crystal; space group; system; experiment; functional; remark; result
AgLaO2; R-3m, rhombohedral; -; -; r2SCAN meta-GGA; -; calculated Eg^dir 3.46 eV
NbZr2CN2; P3m1, trigonal; -; -; PET-OMAD-S (machine-learned potential); -; frequency of the lowest Γ-point optical mode (negative values denote imaginary frequencies) 137.1 cm^-1
perovskite KVF3; Pm-3m; -; -; HSE06 hybrid DFT; not the ground state; maximum site-projected spin moment 2.708 Bohr magnetons
KZnScTe3; Cmmm, orthorhombic; -; -; r2SCAN meta-GGA; -; net magnetization 0.00 Bohr magnetons per atom
VAs; P63/mmc, hexagonal; -; -; r2SCAN+rVV10; -; volume per atom 16.1 Å³/atom
TlMnF4; C2/c, monoclinic; -; -; r2SCAN+U; -; calculated Eg^dir 2.10 eV
RbCuFeS2; I-4m2, tetragonal; -; -; r2SCAN+rVV10; -; net magnetization 0.00 Bohr magnetons per atom
MgPt; P4/mmm; -; MgPt (P213): formation enthalpy = -157 kJ/mol (at 298 K, by solution calorimetry); r2SCAN meta-GGA; -; E_form -0.89 eV atom⁻¹
YGaN2; P-4m2, tetragonal; external pressure of 7.5 GPa; -; r2SCAN meta-GGA; -; volume per atom 14.0 Å³/atom
Li3Ni3MnO8; C2/m, monoclinic; -; -; r2SCAN+U; -; volume per atom 9.0 Å³/atom
MoGe; P-6m2; -; -; r2SCAN meta-GGA; -; E_form -0.06 eV atom⁻¹
CaMgAsBr; Pmm2, orthorhombic; -; -; HSE06 hybrid DFT; -; "calculated width of the largest electronic gap close to EF 1.752 eV; calculated HOMO-LUMO gap 1.752 eV"
InAl3P2As2; P-4m2, tetragonal; -; -; DFT (PBEsol); -; mh* (harmonic average over directions) 0.250 m0
TlLa2CuSe4; Cmcm, orthorhombic; temperature: 300; -; Boltzmann equation in PET-MAD, on a structure that the potential relaxed and DFT didn't; -; "average lattice thermal conductivity at 300 K from the Boltzmann transport equation with a machine-learned potential 0.62 W m-1 K-1; lattice thermal conductivity (LTC) along the highest-LTC direction, MLFF-based BTE, 300 K 0.80 W m-1 K-1; lattice thermal conductivity along the least conductive direction at 300 K (BTE, machine-learned potential) 0.36 W m-1 K-1; highest-to-lowest directional ratio of lattice thermal conductivity κl at 300 K obtained by solving the BTE with a machine learning potential (MLP) 2.21; average lattice thermal conductivity without isotope scattering at 300 K from the Boltzmann transport equation with a machine-learned interatomic potential 0.63 W m-1 K-1"
NaLiSn2S5; Ama2; -; -; r2SCAN meta-GGA; -; volume per atom 25.6 Å³/atom
Ga3NP2; I-4m2, tetragonal; ε_biax = +1.5% in the (001) plane, all other strains zero; -; PET-OMat-S (machine-learned potential); -; "strain energy per atom 5.218 meV atom⁻¹; direction-averaged in-plane stress σip (positive for tension) 3.083 GPa"
Ta2Se3S3; P21/m; no spin; -; vdW-DF3-opt2; -; volume per atom 20.6 Å³/atom
MgSe2; Pnnm; -; -; GW (G₀W₀@HSE06); -; calculated bandgap 2.78 eV
NaGa2; Imma; -; -; r2SCAN meta-GGA; -; bulk elastic modulus 41 GPa
ZnMnO2; R-3m, rhombohedral; -; -; r2SCAN meta-GGA; -; "largest atom-resolved magnetic moment 4.18 Bohr magnetons; volume magnetization μ0M 0.00 T; FM stabilisation energy against the most favourable competing order -55 meV per magnetic atom"
In2SeS; Pm; sheet, 2 layers; -; PET-MAD-S 1.6+D3(BJ) (machine-learned potential); -; cleavage energy 0.29 J/m2
beta-SiC; -; -2.4% (001) biaxial strain; unstrained SiC (cubic, F-43m): smallest direct gap = 6.0 eV (300 K); HSE06@PBE; -; calculated minimum direct energy gap 5.757 eV
LiRuF6; R-3, rhombohedral; transition: Néel; -; r2SCAN fit to orders; -; Curie-Weiss temperature from energy mapping -18 K
In2N; P3m1, trigonal; -; -; r2SCAN+rVV10, for the best-conducting or the mean polarisation; -; lowest plasmon energy (best-conducting or mean polarization) 13.81 eV